We ran r2SCAN meta-GGA on HfNiAuAl (space group P-3m1, no. 164) and found that its electric field gradient Vzz at Hf is -12.0 ×10²¹ V/m², its asymmetry parameter of the electric field gradient at Hf is 0.00, its modulus of the hafnium nuclear quadrupole coupling e²Qq/h is 978 MHz, its highest pure quadrupole resonance frequency of hafnium is 209 MHz, its electric field gradient Vzz at Ni is 1.67 ×10²¹ V/m² and its asymmetry parameter of the electric field gradient at Ni is 0.00. We ran r²SCAN+rVV10 with HSE06 band edges on HfGeO4(112) (scheelite structure) covered by Ir(001) and found that its electron barrier height is 3.02 eV. When Mg on Cu's site in CuBeGaSe3 (space group Cm) is calculated with HSE06 hybrid DFT (remark: further charges may be stable), the (+1/-1) defect level above the top of the valence band is 1.68 eV and the (+1/-1) defect level below the bottom of the conduction band is 0.11 eV. We ran r²SCAN+rVV10 on Hf3SnO8 (space group P1, no. 1) and found that its B0 is 220 GPa. We ran r2SCAN meta-GGA on Li3BP2O8 (space group P-1) and found that its electron m* at 17° relative to the a–b plane normal is 0.57 m_0, its effective mass of electrons at an angle of 18° to the crystallographic b axis is 0.63 m_0 and its electron effective mass at 24° from the a axis is 0.68 m_0. We ran r2SCAN meta-GGA on InAl3N4 (space group Cm) and found that its CBM shift per unit temperature at 300 K excluding lattice expansion is -0.17 meV/K, its CBM ZPR (fixed lattice) is -113 meV and its phonon-induced CBM shift at T = 300 K in a fixed cell is -140 meV. When V23C6 (space group Fm-3m, no. 225) is calculated with r2SCAN meta-GGA, the shortest V–C bond length is 2.16 Å and the first-neighbor distance r(V–V) is 2.42 Å. We ran r2SCAN meta-GGA on Ba3CoN3 (space group P6_3/m, no. 176) and found that its formation energy per atom is -0.6 eV atom⁻¹. When the (11-20) surface plane of Ga4AlN2As3 (space group R3m, no. 160) (7.3 Å thin film) is calculated with DFT (PBEsol), the average nearest-neighbour interatomic distance is 2.142 Å, the film thickness (nucleus to nucleus) is 7.010 Å and the separation of the closest pair of atoms is 1.840 Å. We ran HSE06 hybrid DFT on Mg2Mn3TiS8 (space group C2/m) and found that its calculated band-gap energy is 0.0 eV. When MnGeOSe (space group P2_1/c, no. 14) is calculated with r2SCAN meta-GGA, the hull distance is 176 meV per atom, the E_coh per atom is 4.10 eV atom⁻¹ and the D_calc is 4.87 g/cm³. We ran PBEsol ΔSCF, scaled to measurement on Cs3Y2I9 (space group C2/c, no. 15) and found that its estimated E_abs (Ce³⁺, lowest 4f→5d) is 3.18 eV. When manganese thiophosphate (MnPS3) (space group P2_1/c, no. 14) is calculated with r2SCAN meta-GGA, the electric field gradient Vzz at Mn is -2.09 ×10²¹ V/m², the asymmetry parameter of the electric field gradient at Mn is 0.53, the modulus of the manganese nuclear quadrupole coupling e²Qq/h is 16.6 MHz, the highest pure quadrupole resonance frequency of manganese is 4.76 MHz, the electric field gradient Vzz at P is -0.63 ×10²¹ V/m² and the asymmetry parameter of the electric field gradient at P is 0.84. When Y substituting for Ti in Ti33.33O66.67 glass is calculated with HSE06 hybrid DFT (remark: this method missed its lab check; a learned potential made the glass), the SD of vertical charge transition level from E_VBM across defect sites (q: 0 → -1) is 0.18 eV. We ran r²SCAN with HSE06 band edges on a Mg monovacancy in diopside (calcium magnesium disilicate) (space group C2/c, no. 15) (remark: further charges may be stable) and found that its emission FWHM at 300 K for electron capture in charge state -1 is 0.83 eV. We ran HSE06 hybrid DFT on MgRu2Ge2 (space group I4/mmm) and found that its formation energy per atom is -0.3 eV atom⁻¹.